DFT results

| crystal | symmetry | case | functional | remark | result | experiment |
|---|---|---|---|---|---|---|
| LiCa2AgCl6 | R3, #146 | - | optPBE-vdW | - | energy of formation -2.13 eV/atom | - |
| NaBiF6 | R-3, #148 | - | r²SCAN | - | volume 15.6 Å³/atom | volume = 16.36 Å³/atom (diffraction) |
| V2Ru5Rh | I4/mmm, #139 | - | r²SCAN | - | nearest neighbours (Ru–Ru) 2.67 Å; nearest neighbours (V–Rh) 2.67 Å; nearest neighbours (V–Ru) 2.67 Å | - |
| CdCoBr4 | C2221, #20 | - | r2SCAN+U+rVV10 shifted to the HSE06 gap | - | refractive index at long wavelengths 1.90; electronic permittivity 3.61; refractive index at 589 nm 1.96; birefringence at long wavelengths 0.065; birefringence at 589 nm 0.072; Abbe number 22 | - |
| Nb2Pd3Se8 | Pbam, #55 | 300 K | r²SCAN | - | median speed (heat carriers along the best direction) 2.0 km/s; median lifetime (heat carriers along the best direction) 30 ps | - |
| LaVO3 | Imma, #74 | - | r2SCAN+U shifted to the HSE06 gap | - | computed onset above band gap 0.02 eV; onset of direct absorption at 10 per μm 2.80 eV; direct absorption at 589 nm 0.00 per μm; efficiency of an ideal solar cell 0.5 μm thick by direct absorption 7.8 % | - |
| BaZn2Sn3 | P6/mmm, #191 | - | HSE | doubtful: it includes the strain energy of another functional's geometry | energy of formation -0.21 eV/atom | - |
| La3Ru | Cmcm | - | r²SCAN | - | states at the Fermi level per eV per atom of its element (La 5d) 1.09; states at the Fermi level per eV per atom of its element (La 4f) 0.12; states at the Fermi level per eV per atom of its element (Ru 4d) 0.52 | - |